Simulation summary

formula, symmetry, case, functional, remark, result, observed
AlInMnTe4, "I-4, No. 82", -, hybrid DFT (HSE06), -, theoretical E_gap 2.0 eV, -
CsScSn2O6, P2/m, -, r²SCAN+rVV10, -, bulk elastic modulus 66 GPa, -
CaGdAgF6, P-6, -, DFT (r2SCAN), -, cell volume per atom 13 Å³/atom, -
half-Heusler TiNiSn, F-43m, -, DFT (PBEsol), -, lattice parameter a 5.868 Å; ρ_calc 7.403 g/cm³; average nearest-neighbor distance ⟨dNN⟩ 2.541 Å; average bond length from Ti to its 4 closest atoms 2.541 Å, "a = 5.937 Å (diffraction), density = 7.14 g/cm³ (AgAsMg type, powder, X-ray density)"
MoSeTe, "P63mc, No. 186", "two-dimensional crystal, 3-layer", PET-OMat-S+D3(BJ) (machine-learned potential), -, energy of cleavage 0.6 J m⁻², -
β-MnO2, P42/mnm, -, DFT (r2SCAN), -, largest local moment 2.39 μ_B; μ0M 0.00 T; energy of the lowest non-ferromagnetic order relative to the ferromagnetic state -59 meV per magnetic atom, ordered moment = 2.34 μB (for Mn)
BiHInMg, "P4/nmm, No. 129", -, anisotropic Eliashberg theory in PBEsol, -, critical temperature within the anisotropic Migdal–Eliashberg formalism 4.0 K, -
Ag2SeO3, P31m, -, r²SCAN+rVV10, -, cell volume per atom 17 Å³/atom, Ag2SeO3 (P21/c): volume = 14.53 Å³/atom (diffraction)
ferrous oxide, "Pnma, No. 62", -, r²SCAN+rVV10, -, net magnetic moment μ 0.0 Bohr magnetons per atom, -
GaS, -, sheet, HSE03, -, theoretical Eg^dir 3.490 eV, -
Al2AsSb, P-4m2, -0.75% biaxial strain in the (001) plane, DFT (r2SCAN), -, theoretical Eg^dir 1.056 eV, -
FO3SbTe, "P21, No. 4", -, G₀W₀@r²SCAN (with r²SCAN's spin-orbit coupling added), -, "smallest direct bandgap in single-shot GW (G₀W₀) with spin–orbit effects 5.25 eV; theoretical direct QP gap minus fundamental QP gap (G_0W_0, SOC included) 0.16 eV", -
Ca2Rh2Zn, C2/c, -, DFT (r2SCAN), -, net magnetic moment μ 0.0 Bohr magnetons per atom, -
AlRbSi, "P4/nmm, No. 129", -, DFT (r2SCAN), -, net magnetic moment μ 0.0 Bohr magnetons per atom, -
H3NY2, "I-42d, No. 122", -, DFT (r2SCAN), -, ρ_calc 4.20 g/cm³; E_compound − E_competing phases 59 meV per atom; energy of cohesion 4.41 eV per atom, -
rocksalt titanium monocarbide, "Fm-3m, No. 225", (001)-plane biaxial strain: -1.2%, rev-vdW-DF2, -, "bulk resistivity × MFP, c direction 22.92 10⁻¹⁶ Ω m²; energy difference ΔE with respect to the unstrained lattice 5.711 meV per atom; mean in-plane stress σ∥ (positive = tensile) -7.667 GPa", -
LuNiO3, Pnma, -, DFT (r2SCAN), -, ρ_calc 9.17 g/cm³; E_compound − E_competing phases -26 meV per atom; energy of cohesion 6.00 eV per atom, -
Al3AsLi7Si, "R3m, No. 160", -, DFT (PBE), -, ρ_calc 1.98 g/cm³; E_compound − E_competing phases 32 meV per atom; energy of cohesion 2.77 eV per atom; electronic density of states at the Fermi level N(EF) 0.16 per eV per atom, -
Sr(ClO2)2, C2/m, -, r²SCAN+rVV10, without LO-TO splitting, highest phonon wavenumber at q = 0 (without LO–TO splitting) 829 1/cm, -
MgSO4, Cmcm, start: r²SCAN, G₀W₀@r²SCAN, -, minimum direct gap from r²SCAN-based G₀W₀ 9.77 eV; smallest vertical gap minus band gap by single-shot GW on r2SCAN orbitals 0.08 eV, -
BaNiO5Y2, "Immm, No. 71", -, DFT (r2SCAN), -, ρ_calc 6.15 g/cm³; E_compound − E_competing phases 12 meV per atom; energy of cohesion 6.29 eV per atom, -
BeN2Ti, "C2/m, No. 12", -, r²SCANh, -, theoretical direct band gap 1.45 eV; ρ_calc 4.03 g/cm³, -
anatase-type SnO2, I41/amd, -, PET-OMAD-S (machine-learned potential), -, relative energy (rutile phase = 0) 76.81 meV per atom, -
Fe2O6U, "P-31m, No. 162", -, r²SCAN+U, -, bulk elastic modulus 201 GPa, -